| Crystal | Space group | System | Method | Result | measured |
|---|---|---|---|---|---|
| mu-Ta$_6$Ni$_7$(10$\bar{1}$1) surface | - | 4.1 Å thick film | MACE-MPA-0 (machine-learned potential) | E$_{surf}$ 2.69 J m⁻² | - |
| BeAl$_2$SiN$_4$(110) surface | I$\bar{4}$2m | BeSiN$_2$ termination above Al$_2$N$_2$, from the bulk band edges | r2SCAN | VBM depth below vacuum 7.27 eV | - |
| C$_{13}$H$_{14}$F$_3$NO$_3$ | P2$_1$ | - | r²SCAN+rVV10 shifted to the HSE06 gap | photon energy hν at the 1 per micron onset of direct absorption 4.86 eV; calculated blueshift of the absorption onset from the bandgap 0.02 eV; photon energy hν at the 10 per micron onset of direct absorption 5.09 eV; absorption coefficient at 589 nm from direct transitions 0.00 per μm; maximum theoretical PV efficiency for a 0.5-micrometer-thick absorber (direct absorption only) 0.0 % | - |
| KAs$_2$F$_7$ | P2$_1$/c | - | r²SCAN+rVV10 | energy above hull (E$_{hull}$) 0.0 meV atom⁻¹; crystal binding energy relative to isolated atoms 3.82 eV per atom; mass per unit volume 3.48 g cm⁻³ | - |
| wurtzite ZnTe | P6$_3$mc | - | r²SCAN+rVV10 | formation energy from the elements -0.53 eV per atom | ZnTe (F-43m): formation enthalpy = -119.3 kJ/mol, or -0.6182 eV/atom (298 K) |
| SnSO$_4$ | P$\bar{1}$ | - | r²SCAN+rVV10 | principal component of the electric field gradient at the tin site -16.4 ×10²¹ V/m²; η of the EFG at Sn 0.15; principal component of the electric field gradient at the sulfur site -1.51 ×10²¹ V/m²; η of the EFG at S 0.62; modulus of the sulfur nuclear quadrupole coupling e²Qq/h 2.53 MHz; highest S NQR frequency 1.35 MHz | - |
| B1 CsBr | - | - | r²SCAN+rVV10 | energy above hull (E$_{hull}$) 42 meV atom⁻¹; crystal binding energy relative to isolated atoms 3.15 eV per atom; mass per unit volume 3.75 g cm⁻³ | CsBr (Pm-3m): cohesive energy = 3.109 eV per atom (298 K), density = 4.456 g/cm³ (single crystal, 298 K) |
| Zr2Pd | I4/mcm | - | r2SCAN | atomic volume 20.2 A^3/atom | Zr2Pd (I4/mmm): volume = 19.87 Å³/atom (diffraction) |